crystal	symmetry	case	theory	remark	result	measured
P6̄2m TaN(101̄1) grown on Cmcm ZrGe₂(010)	-	-	r²SCAN+rVV10	-	shortest interatomic distance across the interface 2.22 Å	-
monoclinic C₁₁H₁₅N₃O₂	C2/c	-	r²SCAN+rVV10	-	mean Bader atomic volume of carbon 8.4 Å^3; mean Bader atomic volume of hydrogen 6.4 Å^3; mean Bader atomic volume of oxygen 17.1 Å^3; mean Bader atomic volume of nitrogen 12.4 Å^3	-
monoclinic La₃MgCo	C2/m	-	r2SCAN	-	small-sphere absorption in water over the 400–700 nm range 17 μm²/μm³; small-sphere absorption in water over the 700–1350 nm range 5.0 μm²/μm³	-
orthorhombic Mg₂Pd₃Pt	Cmmm	-	r2SCAN	-	B0 139 GPa	-
tetragonal ordered Sc₂Hf₀.₅Ti₀.₅In₃	I4/mmm	+0.75% biaxial strain in the (001) plane	r2SCAN	-	lowest optical-branch frequency at the BZ center (negative for an imaginary mode) 66.94 cm-1	-
moganite-type AlPO₄	-	at 600 K	r2SCAN	-	median heat-carrier speed 2.8 km/s	-
Sr3LaMn2W2O12	P1	at 300 K	r²SCAN+U	-	a-axis phonon thermal conductivity κph 2.7 W m-1 K-1; lattice contribution to the b-axis thermal conductivity 2.3 W m-1 K-1; c-axis lattice thermal conductivity 2.9 W m-1 K-1	-
RhRu2O6	P42/mnm	-	r2SCAN	the magnetic order is undecided	maximum local magnetic moment 0.61 μ_B	-
FeGa2S4	I-42m	-	r2SCAN	-	rate of change of the band gap with pressure 10.9 meV/GPa; theoretical band-gap deformation potential dE_g/d ln V -0.54 eV; theoretical change in the smallest direct energy gap per unit volumetric strain -0.59 eV; fractional change in magnetic moment per fractional change in volume 0.07; B 49.6 GPa	-
orthorhombic SrPbO₃	-	-	HSE06	-	formation enthalpy -1.71 eV atom⁻¹	formation enthalpy -949.4 kJ/mol (powder, 298.15 K, isoperibol solution calorimetry in 6M HCl)
monoclinic BaPb₂Br₅Cl	Cm	-	r2SCAN	-	total (electronic + ionic) dielectric constant 16.9	-
monoclinic LaCoAl₁₁	C2/m	-	r2SCAN	-	hyperbolic spectral bandwidth Δ(ħω) 0.00 eV; mean imaginary dielectric constant ε₂ due to interband transitions at wavelengths of 800 to 2500 nm 78	-
cubic K₂Ni₂O₃	I2₁3	-	r²SCAN+U	-	D_calc 2.98 g/cm3; decomposition energy (negative if stable) 159 meV per atom	-
tetragonal Y₂HfPd₉	P4/mmm	-	r2SCAN	-	zz component of the Hf electric-field-gradient tensor in its principal axis system -2.29 ×10²¹ V/m²; hafnium electric field gradient (EFG) asymmetry parameter 0.00; abs(CQ) for Hf 187 MHz; max. NQR freq. (Hf) 40.0 MHz	-
P2₁/m Ta₂Se₃(101̄) grown on F4̄3m BeTe(110)	-	-	r²SCAN+rVV10	-	shortest interatomic distance across the interface 3.55 Å; potential step due to the interface dipole 0.293 eV	-
trigonal FeAl₂Se₄	P3̄m1	-	r²SCAN+rVV10	without scattering by spins	r2SCAN phonon thermal conductivity in the a direction at 300 K from Boltzmann transport theory 6.35 W m-1 K-1; lattice thermal conductivity along the b axis at 300 K (BTE, r2SCAN) 6.35 W m-1 K-1; r2SCAN BTE lattice thermal conductivity along c at 300 K 0.97 W m-1 K-1; r2SCAN-BTE orientationally averaged lattice thermal conductivity at 300 K in the isotopically pure limit 4.64 W m-1 K-1; lattice thermal conductivity along the most conductive direction at 300 K (dispersion-corrected r2SCAN) 6.4 W m-1 K-1	-